DFT results

crystal; space group; case; theory; remark; result; experimental value
KNaGdTaO5; P4/nmm; -; r2SCAN; -; Curie Weiss temperature -0.088 K; -
Cu3CaYS4; P-43m; -; PET-OMAD-S (machine-learned potential); -; formation energy -0.85 eV per atom; -
CaAgIn2; Cmcm; -; r2SCAN; -; resistivity times mean free path along worst axis 28.8 ×10⁻¹⁶ Ω m²; -
Ba3SrLa4V8O24; P4/mmm; -; r2SCAN; -; formation energy -3.17 eV per atom; -
Ba3LaB24; P4/mmm; -; r2SCAN; -; "nearest neighbours (B–B) 1.67 Å; nearest neighbours (La–B) 3.08 Å; nearest neighbours (Ba–B) 3.11 Å"; -
Y10PdCd3; P6_3/mmc; -; r2SCAN; -; "states at the Fermi level per eV per atom of its element (Y 4d) 0.56; states at the Fermi level per eV per atom of its element (Pd 4d) 0.035; states at the Fermi level per eV per atom of its element (Cd 4d) 0.013"; -
Al(001)/YF3(001) (β-YF3 type); -; -; r²SCAN+rVV10; this method failed a lab check: a work of adhesion's change between two substrates; "work of separation 0.53 J/m²; work of adhesion (at most twice the metal's surface energy) 0.53 J/m²; contact angle 124 degrees"; -
Zr3NiLiCuAl3; P-62c; under 3 GPa; vdW-DF2; -; volume 16.9 Å³ per atom; -
Sr2Rh2CuGe3; Amm2; -; r2SCAN; -; "reflectance (450 nm) 40 %; reflectance (550 nm) 51 %; reflectance (633 nm) 53 %; reflectance (650 nm) 53 %"; -
rutile TiO2; P4_2/mnm; point defect Au_Ti; DD-RSH-CAM; further charges may be stable; "transition level above valence band (+1/-1) 1.79 eV; transition level below conduction band (+1/-1) 2.28 eV; transition level above valence band (-1/-2) 2.39 eV; transition level below conduction band (-1/-2) 1.68 eV; transition level above valence band (-2/-3) 2.84 eV; transition level below conduction band (-2/-3) 1.23 eV"; -
Zn3BeSe4; P-43m; point defect V_Zn; r²SCAN with HSE06 band edges; further charges may be stable; "transition level above valence band (+2/0) 0.19 eV; transition level below conduction band (+2/0) 2.80 eV; transition level above valence band (-1/-2) 1.12 eV; transition level below conduction band (-1/-2) 1.86 eV"; -
In2Al5P7; R3m; -; r2SCAN; -; formation energy -0.61 eV per atom; -
Ti2WSn; P4/mmm; -; r2SCAN; -; "states at the Fermi level per eV per atom of its element (Ti 3d) 0.49; states at the Fermi level per eV per atom of its element (W 5d) 0.28; states at the Fermi level per eV per atom of its element (Sn 5s) 0.003; states at the Fermi level per eV per atom of its element (Sn 5p) 0.025"; -
MgCdZn2Te4(11-20); P3m1; t_film = 11.0 Å; r²SCAN+rVV10; -; surface ionization energy 5.69 eV; -
VPd2Au; P4/mmm; -; PBEsol; -; bulk modulus 200 GPa; -
YNi2Ga; P63/mmc; -; PBEsol; -; density of states within about 0.2 eV of the Fermi level 0.563 states/eV per atom; -
MnPtCr2O8; Cmmm; -; r²SCAN+U; -; "sunlight absorbed by an opaque piece 73 %; daylight through a 10 nm film 71 %; width of hyperbolic range 0.00 eV; mean interband ε2 from 800 to 2500 nm 8.5"; -
BaZnIn2Al; I-4m2; -; r2SCAN; -; "interband ε2 (3 eV) 16; interband ε2 (5 eV) 4.7"; -
NaVSi2O6; C2/c; -; r²SCAN+U; -; distance to the next valence band of its spin 0.01 eV; -
P-1 Ca2V2O7(101) on Pca21 HfO2(100); -; -; r²SCAN+rVV10; -; "work of separation 1.16 J/m²; shortest distance across 2.00 Å; interface dipole -0.894 eV"; -
C12H8Ca2O6; P2_1/c; -; r²SCAN+rVV10; -; elastic constant (C46) 1.8 GPa; -
Cu2BeSiTe4(001); I-42m; -; r²SCAN+rVV10; -; surface energy 0.62 J/m²; -
C7H3N2NaO6; P3_121; -; r²SCAN+rVV10 and r²SCAN; -; "largest clamped film e31f 0.06 C/m²; largest harvesting figure 0.09 GPa"; -
EuIrGe2; Cmcm; -; r2SCAN; -; "elastic constant (C11) 137 GPa; elastic constant (C12) 63.4 GPa; elastic constant (C13) 69.1 GPa; elastic constant (C22) 180 GPa; elastic constant (C23) 98.7 GPa; elastic constant (C33) 131 GPa"; -
LT-TiPtGe; -; +1.5% [110] uniaxial strain, lateral dimensions fixed; rSCAN; -; "hole mass (harmonic mean over directions) 0.673 m_e; energy relative to the unstrained cell 2.837 meV/atom; uniaxial stress, positive in tension 3.910 GPa"; -
AgInTe2; P2_1; -; MACE-MPA-0 (machine-learned potential); -; volume 35.1 Å³ per atom; AgInTe2 (I-42d): volume 33.02 Å³/atom (diffraction)
CuBe2CoO4; R-3m; temperature: 300; r²SCAN+U; -; "lattice thermal conductivity in its best direction at 300 K by the Boltzmann equation in r2SCAN+U 152.28 W/(m K); mean lattice thermal conductivity with one isotope of each element at 300 K by the Boltzmann equation in r2SCAN+U 126.80 W/(m K); share of the heat-carrying phonons' scattering that is by four-phonon collisions at 300 K by the Boltzmann equation in r2SCAN+U 6.3 %; free path beyond which half of the heat is carried at 300 K by the Boltzmann equation in r2SCAN+U 87.7 nm; lattice thermal conductivity along a at 300 K by the Boltzmann equation in r2SCAN+U 152.28 W/(m K); lattice thermal conductivity along b at 300 K by the Boltzmann equation in r2SCAN+U 152.28 W/(m K)"; -
RbCuZrS3; Cmcm; -; revPBE; -; "lattice constant a 3.816 Å; lattice constant b 15.293 Å; lattice constant c 9.925 Å"; a = 3.76 Å (single crystal, 293 K, single-crystal X-ray diffraction, on the paper's own axes)
CsNaMoO4·2H2O; P2_12_12_1; -; r2SCAN; -; electron effective mass 11.00 electron masses; -
MgZrO3; R3c; -; r²SCAN+U; -; density 4.73 g/cm³; -
Ti6Sn2Sb; P-62m; -; r2SCAN; -; bulk modulus 118 GPa; -
auerbakhite (Tl2MnAs2S5); -; -; r2SCAN; -; "electron density of states mass 1.3 m_e; effective density of conduction states at 300 K 3.7e+19 per cm³; distance to the next conduction band of its spin 0.00 eV; hole mass 1.8 m_e; hole density of states mass 2.9 m_e; effective density of valence states at 300 K 1.2e+20 per cm³"; -